Simulation summary

50.8Ta2O5-38.7SiO2-10.5La2O3 glass (mol%) / r2SCAN+rVV10 (remark: a learned potential made the glass) / vibrational entropy at 300 K: 2.36 k_B per atom / zero-point energy: 77.0 meV/atom
RhNi4 [I4/mmm] / PBEsol+DMFT / electronic heat capacity coefficient γ: 56.15 mJ/(mol K²)
orthorhombic praseodymium orthoborate (PrBO3) / first-order quasi-harmonic phonons in HSE06 (with r2SCAN's k-mesh correction) / mean linear thermal expansion at 300 K by HSE06: 12.7 10⁻⁶/K / mean linear thermal expansion from 300 to 1000 K by HSE06: 13.9 10⁻⁶/K / mean Grüneisen parameter at 300 K by HSE06: 1.85 / thermal pressure coefficient at 300 K by HSE06: 4.19 MPa/K / Reuss bulk modulus at 300 K by HSE06: 107.2 GPa / heat capacity at constant pressure at 300 K by HSE06: 84.5 J/(mol K)
Zr4IrAl [I422, No. 97] / r²SCAN / energy above hull: 61 meV/atom / cohesive energy: 6.10 eV/atom / states at Fermi level: 0.78 per eV per atom / unenhanced Sommerfeld coefficient: 11.04 mJ/(mol K²) / density: 7.97 g/cm³ / formation energy with spin-orbit coupling: -0.524 eV/atom
NiRu [Pmmn] / r²SCAN / energy above hull: 113 meV/atom / cohesive energy: 5.36 eV/atom / states at Fermi level: 0.97 per eV per atom / unenhanced Sommerfeld coefficient: 4.58 mJ/(mol K²) / density: 10.94 g/cm³
PmYbS3 [Cmcm, No. 63] / r²SCAN / energy above hull: 21 meV/atom / states at Fermi level: 0.15 per eV per atom / unenhanced Sommerfeld coefficient: 1.75 mJ/(mol K²) / density: 5.96 g/cm³ / net moment without the 4f moments of Pm: 0.00 μB per formula unit / formation energy with spin-orbit coupling: -2.232 eV/atom
SrAu6In2Al2 [C2/m, No. 12] / r²SCAN / energy above hull: 51 meV/atom / cohesive energy: 3.57 eV/atom / states at Fermi level: 0.33 per eV per atom / unenhanced Sommerfeld coefficient: 8.5 mJ/(mol K²) / density: 11.48 g/cm³ / formation energy with spin-orbit coupling: -0.457 eV/atom
Mo2GaC MAX phase / r2SCAN, quasi-harmonic to first order, at constant pressure, with the electrons' part, if any / heat capacity at constant pressure at 300 K by r2SCAN: 86.8 J/(mol K)
ordered LaZr0.5Ti0.5Ir [Ibam, No. 72] / r²SCAN / energy above hull: 22 meV/atom / cohesive energy: 6.15 eV/atom / states at Fermi level: 1.04 per eV per atom / unenhanced Sommerfeld coefficient: 7.35 mJ/(mol K²) / density: 9.37 g/cm³ / formation energy with spin-orbit coupling: -0.737 eV/atom
Ba2PtZn6 [P-3m1] / r²SCAN / energy above hull: 134 meV/atom / cohesive energy: 2.35 eV/atom / states at Fermi level: 0.54 per eV per atom / unenhanced Sommerfeld coefficient: 11.52 mJ/(mol K²) / density: 7.02 g/cm³ / formation energy with spin-orbit coupling: -0.280 eV/atom
HfMoTe4 [P2, No. 3] / PBEsol+DMFT / electronic heat capacity coefficient γ: 10.392 mJ/(mol K²)
nickel digermanide (NiGe2) [C2/m, No. 12], -1.5% uniaxial strain along [100] / PBEsol+DMFT / electronic heat capacity coefficient γ: 2.532 mJ/(mol K²)
MoRhPt [Imm2, No. 44] / r²SCAN / energy above hull: 1 meV/atom / cohesive energy: 5.91 eV/atom / states at Fermi level: 0.59 per eV per atom / unenhanced Sommerfeld coefficient: 4.17 mJ/(mol K²) / density: 14.86 g/cm³ / formation energy with spin-orbit coupling: -0.315 eV/atom
SrPdAl3 [Pnma, No. 62] / r²SCAN / energy above hull: 45 meV/atom / cohesive energy: 3.88 eV/atom / states at Fermi level: 0.34 per eV per atom / unenhanced Sommerfeld coefficient: 4.00 mJ/(mol K²) / density: 4.45 g/cm³
CaPd2Ge2 [I4/mmm, No. 139] / r²SCAN / superconducting gap: 0.25 meV / gap spread: 57 % / London penetration depth: 45 nm / coherence length: 340 nm / Sommerfeld coefficient with phonon enhancement: 9.3 mJ/(K² mol of formula units) / states of both spins at Fermi level: 0.50 per eV per atom [observed: Sommerfeld coefficient 8.8 mJ/(mol K²) (from 0.45 to 4.0 K, from the heat capacity, on a single crystal)]
Al3BP4 [Cm] / GGA-PBEsol / mean linear thermal expansion coefficient at 300 K: 2.747 10⁻⁶/K / mean Grüneisen parameter at 300 K: 0.432 / heat capacity at constant pressure at 300 K: 158.40 J/(mol K) / entropy at 298.15 K: 155.84 J/(mol K)
Co4AsP3Se4 [Cm] / PBEsol+DMFT / electronic heat capacity coefficient γ: 1.96 mJ/(mol K²)
CsSi2O4(OH) [C2/m, No. 12] / r2SCAN, harmonic, at constant volume / harmonic heat capacity at 298 K by r2SCAN: 136.8 J/(mol K)
HfAu4Zn5 [P4/mmm, No. 123] / r²SCAN / energy above hull: 83 meV/atom / cohesive energy: 2.97 eV/atom / states at Fermi level: 0.35 per eV per atom / unenhanced Sommerfeld coefficient: 8.1 mJ/(mol K²) / density: 13.41 g/cm³ / formation energy with spin-orbit coupling: -0.231 eV/atom
CuPt2S4 [P2/m] / r²SCAN / vibrational entropy (50 K): 17.5 J/(mol K) / vibrational entropy (100 K): 56.7 J/(mol K) / vibrational entropy (200 K): 132.3 J/(mol K) / vibrational entropy (298 K): 191.1 J/(mol K) / vibrational entropy (600 K): 305.2 J/(mol K) / vibrational entropy (1000 K): 392.7 J/(mol K)
BaTeF6 [Fdd2, No. 43] / r²SCAN / vibrational entropy (50 K): 35.2 J/(mol K) / vibrational entropy (100 K): 88.8 J/(mol K) / vibrational entropy (200 K): 177.6 J/(mol K) / vibrational entropy (298 K): 242.4 J/(mol K) / vibrational entropy (600 K): 371.2 J/(mol K) / vibrational entropy (1000 K): 470.4 J/(mol K)
MgVN2 [P63/mmc] / PBEsol+DMFT / electronic heat capacity coefficient γ: 13.520 mJ/(mol K²)
Mg2NbRh5B2 [P4/mbm, No. 127] / r²SCAN / energy above hull: 49 meV/atom / cohesive energy: 5.51 eV/atom / states at Fermi level: 0.35 per eV per atom / unenhanced Sommerfeld coefficient: 8.2 mJ/(mol K²) / density: 8.44 g/cm³
C6H6LiNO4 [P21/c, No. 14] / r2SCAN+rVV10 / vibrational entropy (50 K): 20 J/(mol K) / vibrational entropy (100 K): 59 J/(mol K) / vibrational entropy (200 K): 131 J/(mol K) / vibrational entropy (298 K): 196 J/(mol K) / vibrational entropy (600 K): 367 J/(mol K) / vibrational entropy (1000 K): 536 J/(mol K)